{"formula": "MnFeCl₄", "sg": "C2/m", "case": "2D sheet, 2 monolayers", "xc": "DFT-LDA", "cleavage energy [J/m2]": 0.22}
{"formula": "T′-La₂PdO₄", "sg": "I4/mmm", "experiment": "density = 7.177 g/cm³ (powder, X-ray)", "xc": "r2SCAN meta-GGA", "density [g/cm³]": 7.16, "energy above competing phases [meV/atom]": 43, "cohesive energy [eV/atom]": 6.15, "states at Fermi level [per eV per atom]": 0.39}
{"formula": "CsBr2F", "sg": "P4/mmm", "xc": "r2SCAN+rVV10", "shear modulus [GPa]": 7, "Young's modulus [GPa]": 18.9}
{"formula": "Cu₄Br₃Cl", "sg": "P-43m", "xc": "DFT (PBE)", "volume [Å³/atom]": 22.6}
{"formula": "Sc₃AlN₄", "sg": "Cmmm", "case": "+1% uniaxial strain parallel to [001]", "xc": "DFT-LDA", "energy relative to the unstrained cell [meV/atom]": 1.265, "uniaxial stress, positive in tension [GPa]": 4.111}
{"formula": "ZrRu₃C", "sg": "Pm-3m", "xc": "r2SCAN meta-GGA", "bulk modulus [GPa]": 277}
{"formula": "Ti₂In₁₂N", "sg": "P-3m1", "xc": "r2SCAN+rVV10", "states at Fermi level [per eV per atom]": 0.49}
{"formula": "alpha-MgH2", "sg": "P42/mnm", "case": "at 5 GPa", "experiment": "MgH2 (P42/mnm) at ambient pressure: a = 4.518, c = 3.023 Å (300 K, synchrotron powder XRD); MgH2 (tetragonal, P42/mnm) at ambient pressure: density = 1.45 g/cm³ (298 K)", "xc": "DFT (PBEsol)", "lattice constant a [Å]": 4.320, "lattice constant c [Å]": 2.959, "density [g/cm³]": 1.583, "mean distance to the nearest neighbour [Å]": 1.862, "shortest distance from Mg to its first shell of neighbours [Å]": 1.862, "longest distance from Mg to its first shell of neighbours [Å]": 1.900}
{"formula": "Rb₂NiCl₆", "sg": "Fm-3m", "xc": "HSE06 hybrid DFT", "theoretical band gap [eV]": 1.66}
{"formula": "zinc-blende AlP", "case": "shear strain of +3.6% between the [110] and [001] directions", "xc": "GFN1-xTB (tight binding)", "energy relative to the unstrained cell [meV/atom]": 4.228, "shear stress [GPa]": 1.768}
{"formula": "hexagonal La2O2S", "sg": "P-3m1", "case": "at 8 GPa", "experiment": "La2O2S (hexagonal, P-3m1) at ambient pressure: thermal conductivity = 0.05 W/(cm K) (single crystal)", "xc": "PET-OMat-S+D3(BJ) (machine-learned potential)", "mean lattice thermal conductivity at 300 K [W/(m K)]": 20.06, "lattice thermal conductivity across the c axis at 300 K [W/(m K)]": 21.47, "lattice thermal conductivity along the c axis at 300 K [W/(m K)]": 17.23, "mean lattice thermal conductivity at 300 K with a single isotope of each element [W/(m K)]": 20.09}
{"formula": "rutile GeO₂", "sg": "P4₂/mnm", "experiment": "highest zone-centre phonon = 873 cm⁻¹ (rutile-type, 300 K, micro-Raman spectroscopy)", "xc": "DFT (PBEsol)", "remark": "without LO-TO splitting", "top optical phonon [cm-1]": 817}
{"formula": "TlAg₅CdSe₄", "sg": "Cm", "xc": "r2SCAN+rVV10", "energy of formation [eV/atom]": -0.23}
{"formula": "AuIn₂", "sg": "Fm-3m", "case": "(111) plane strained biaxially by +2%", "xc": "RPBE", "lowest optical phonon at the zone centre (negative if imaginary) [cm⁻¹]": 91.80}
{"formula": "NaCl-type CaTe", "xc": "DFT-LDA", "theoretical smallest direct gap [eV]": 2.343}
{"formula": "KRe₂N₅", "sg": "P31m", "case": "spin-restricted", "xc": "r2SCAN+rVV10", "bulk modulus [GPa]": 20}